Task: estimate the r2SCAN meta-GGA result for RuNi₇ (Fm3̄m, No. 225).
Answer: net magnetic moment 0.9 μB per atom

Q: What does r2SCAN+rVV10 give for glassy (Ta₂O₅)₀.₅₈₅(ZrO₂)₀.₃₇₄(Nb₂O₅)₀.₀₄₁ (remark: a learned potential made the glass; this method failed its lab check; its conductivities tend to be low)?
A: The Allen-Feldman thermal conductivity (600 K) is 0.826 W/(m K).

Q: What does r2SCAN meta-GGA give for Ti2MnFe3 (R-3m)?
A: The electrons per atom (filled shells, Ti 3d) is 2.9, the band centre from the Fermi level (filled shells, Ti 3d) is -1.94 eV, the electrons per atom (filled shells, Mn 3d) is 5.8, the band centre from the Fermi level (filled shells, Mn 3d) is -2.20 eV, the electrons per atom (filled shells, Fe 3d) is 6.8 and the band centre from the Fermi level (filled shells, Fe 3d) is -2.52 eV.

Q: What does r2SCAN meta-GGA give for AcH₂F₆ (C2/m, No. 12)?
A: The mean Bader charge (Ac) is 2.55 e, the mean Bader charge (H) is 0.75 e and the mean Bader charge (F) is -0.68 e.

Q: What does r2SCAN+rVV10 give for a (100)-oriented Bi₃Ba₅O surface (I4/mcm, No. 140) (outermost layer 2 Ba, subsurface Bi)?
A: The outer atoms move out from slab middle (Ba) is -0.06 Å.

Task: estimate the r2SCAN+rVV10 result for La₈As₃Te₄Se (R3̄m, No. 166) (remark: metallic, and in good metals electrons carry most of the heat).
Answer: bulk over shear modulus 1.82, longitudinal sound speed 4.22 km/s, transverse sound speed 2.38 km/s, mean sound speed 2.64 km/s, Debye temperature 249 K and minimum lattice thermal conductivity 0.50 W/(m K)

Q: What does MACE-MPA-0 (machine-learned potential) give for Pt2NiCu3 (I41/amd)?
A: The bulk modulus is 168 GPa.

Task: estimate the r2SCAN meta-GGA result for AlScBe₃PbO₇ (Cmc2₁, No. 36).
Answer: density 5.40 g/cm³ and cohesive energy 6.12 eV/atom

Q: What does r2SCAN+U give for potassium vanadyl phosphate (KVO(PO₄)) (P2₁2₁2₁, No. 19)?
A: The bulk over shear modulus is 1.84, the longitudinal sound speed is 4.91 km/s, the transverse sound speed is 2.76 km/s, the mean sound speed is 3.07 km/s, the Debye temperature is 374 K and the minimum lattice thermal conductivity is 0.97 W/(m K).

Task: estimate the r2SCAN meta-GGA result for Ca2Pd3Al4Si (P-4m2).
Answer: unscreened plasma energy of free electrons 4.99 eV, least unscreened plasma energy over polarisations 3.07 eV, lowest plasmon 13.76 eV, plasmonic quality −ε1/ε2 at 633 nm 0.71, sunlight absorbed by an opaque piece 31 % and daylight through a 10 nm film 31 %

Q: What does r2SCAN+rVV10 with dielectric-dependent hybrid r2SCAN band edges give for ZnSnP₂ (101) on ZnGeAs₂ (101), fit 3 (remark: not checked against measurements)?
A: The valence offset (film less substrate) is -0.43 eV and the conduction offset (film less substrate) is 0.37 eV.

Task: estimate the PET-MAD-S 1.6 (machine-learned potential) result for Mo₄WNb (P3m1, No. 156).
Answer: lowest optical phonon at the zone centre (negative if imaginary) 136.1 cm⁻¹

Task: estimate the DFT (PBEsol) result for D019 SnNi₃ (ε_[11̄00] = +2.4%, uniaxial).
Answer: lowest optical phonon at the zone centre (negative if imaginary) 97.11 cm⁻¹

Task: estimate the HSE06 hybrid DFT result for strontium arsenide (Sr₃As₂) (P3̄m1, No. 164).
Answer: calculated band gap 1.1 eV

Q: What does r2SCAN meta-GGA give for Ni₂SbTe₃ (C2/m, No. 12)?
A: The bulk modulus is 44 GPa.

Q: What does r2SCAN meta-GGA give for Ca3Pd7Cu2 (R-3m)?
A: The interband ε2 (3 eV) is 10 and the interband ε2 (5 eV) is 4.7.

Task: estimate the r2SCAN+U result for MoLi₂OF₅ (Cm, No. 8).
Answer: electrons per atom (filled shells, Mo 4d) 3.3, band centre from the valence band top (filled shells, Mo 4d) -4.49 eV, electrons per atom (filled shells, O 2p) 4.6, band centre from the valence band top (filled shells, O 2p) -3.42 eV, electrons per atom (filled shells, F 2p) 5.6 and band centre from the valence band top (filled shells, F 2p) -3.92 eV

Task: estimate the HSE06+SOC result for the Al₀.₃₇₅Ga₀.₆₂₅Sb/Al₀.₉₃₇₅Ga₀.₀₆₂₅Sb heterojunction on In₀.₂₅Al₀.₇₅Sb(001).
Answer: electron barrier from the first layer into the second 0.256 eV, hole barrier from the first layer into the second 0.293 eV, calculated first layer's gap 0.772 eV and calculated second layer's gap 1.320 eV

Q: What does r2SCAN+rVV10 give for PtRb₃P₂ (C2/c, No. 15)?
A: The volume is 31 Å³ per atom.

Task: estimate the r2SCAN+D3(BJ) result for Y₂OS₂ (P4/nmm, No. 129) (at the lattice parameters of Bi₂OS₂).
Answer: calculated band gap 0.4 eV

Q: What does r2SCAN+U give for Co₃P₆O₂₀ (C222₁, No. 20)?
A: The magnetisation is 0.086 T.

Task: estimate the DFT (PBEsol) result for Ir₃Mn (Pm3̄m, No. 221).
Answer: current weighted mean free path at 300 K 4.2 nm and size of the currents spin polarisation 0.0 %

Q: What does r2SCAN meta-GGA give for SrZnS₂O₈ (R3̄, No. 148) (remark: without LO-TO splitting)?
A: The highest zone-center phonon frequency is 1171 cm⁻¹.

Q: What does r2SCAN meta-GGA give for GaIn₂LuO₆ (P6̄m2, No. 187)?
A: The lowest optical phonon at the zone centre (negative if imaginary) is 59.86 cm⁻¹.

Task: estimate the r2SCAN meta-GGA result for Al₂AgNi₃Zr₂ (P3m1, No. 156).
Answer: electrons per atom (filled shells, Zr 4d) 3.1, band centre from the Fermi level (filled shells, Zr 4d) -2.34 eV, electrons per atom (filled shells, Ni 3d) 8.8, band centre from the Fermi level (filled shells, Ni 3d) -2.14 eV, electrons per atom (filled shells, Ag 4d) 9.6 and band centre from the Fermi level (filled shells, Ag 4d) -5.84 eV

Q: What does r2SCAN+rVV10 give for KNa2MnS4 (I-42m)?
A: The energy above hull is 127 meV/atom, the cohesive energy is 3.36 eV/atom and the density is 2.26 g/cm³.

Task: estimate the HSE06 hybrid DFT result for interstitial Ba in BaSr2O3 (P-3m1) (remark: further charges may be stable).
Answer: transition level above valence band (+2/0) 3.93 eV and transition level below conduction band (+2/0) 0.23 eV

Task: estimate the r2SCAN+rVV10 result for P4/nmm Bi2OS2(001) on I-4 ZnAl2Se4(100).
Answer: work of separation 0.20 J/m², shortest distance across 2.35 Å and interface dipole -0.77 eV

In the lab, Ag2Se (P212121) shows a volume of 19.86 Å³/atom (290 K, diffraction).
Task: estimate the r2SCAN+rVV10 result for Ag2Se (Pnma).
Answer: volume 19 Å³ per atom

Q: What does GW (G0W0 from r2SCAN) give for a (112̄0)-oriented Sr₂CN₂F₂ surface (P3̄m1, No. 164) (6.0 Å thick film) (remark: doubtful)?
A: The calculated smallest direct gap is 5.194 eV.

Q: What does r2SCAN+rVV10 give for C₁₂H₁₄Cl₈N₂Sb₂ (P1̄, No. 2)?
A: The quadrupole coupling size (Sb) is 187 MHz and the highest NQR line (Sb) is 55.8 MHz.

Task: estimate the r2SCAN+rVV10 result for C16H17ClO2Sn (Cc).
Answer: distance to the next valence band 0.00 eV